{"compound": "Ba3CaS4", "space_group": "P4/mmm", "method": "r2SCAN+rVV10", "formation enthalpy [eV/atom]": -2.39}
{"compound": "Ta₃VO₈", "space_group": "Cmmm, no. 65", "method": "r²SCAN", "formation enthalpy [eV/atom]": -2.93}
{"compound": "Ag₃Ga(PO₄)₂", "space_group": "C2/m, no. 12", "method": "r²SCAN", "formation enthalpy [eV/atom]": -1.68}
{"compound": "CuGaGe", "space_group": "F-43m", "method": "PET-OMat-S (machine-learned potential)", "formation enthalpy [eV/atom]": 0.01}
{"compound": "trigonal antimony triiodide", "observed": "formation enthalpy = -0.2601 eV/atom (298 K)", "method": "r2SCAN+rVV10", "formation enthalpy [eV/atom]": -0.37}
{"compound": "InAsTe₂", "space_group": "R3̄m, no. 166", "method": "HSEsol", "formation enthalpy [eV/atom]": -0.08}
{"compound": "TaNi₄Al₅", "space_group": "P4/mmm, no. 123", "method": "mBEEF", "remark": "doubtful: it includes the strain energy of another functional's geometry", "formation enthalpy [eV/atom]": -0.68}
{"compound": "Ti₃Pt₅", "space_group": "Fmmm, no. 69", "method": "r²SCAN", "formation enthalpy [eV/atom]": -0.95}
{"compound": "BiRhTe", "space_group": "P2₁/c, no. 14", "method": "r²SCAN", "formation enthalpy [eV/atom]": -0.41}
{"compound": "LaO2", "space_group": "I41/amd", "method": "WC", "remark": "doubtful: a missing or small moment may come from starting with too little spin, or none", "formation enthalpy [eV/atom]": -2.52}
{"compound": "La₄Ni₃O₁₂", "space_group": "C2/m, no. 12", "method": "r²SCAN", "formation enthalpy [eV/atom]": -2.46}
{"compound": "La₄RuAg₃", "space_group": "Pmm2, no. 25", "method": "HSE06", "formation enthalpy [eV/atom]": -0.29}
{"compound": "ScCu₂Zn", "space_group": "Fm3̄m, no. 225", "method": "PBEsol", "formation enthalpy [eV/atom]": -0.26}
{"compound": "Pd₈Bi₂As", "space_group": "C2/m, no. 12", "method": "r²SCAN", "formation enthalpy [eV/atom]": -0.26}
{"compound": "Cs₂CaMgSb₂", "space_group": "P4̄m2, no. 115", "method": "PET-OMat-S (machine-learned potential)", "formation enthalpy [eV/atom]": -0.70}
{"compound": "AuPO4", "space_group": "C2/c", "method": "r²SCAN", "formation enthalpy [eV/atom]": -1.44}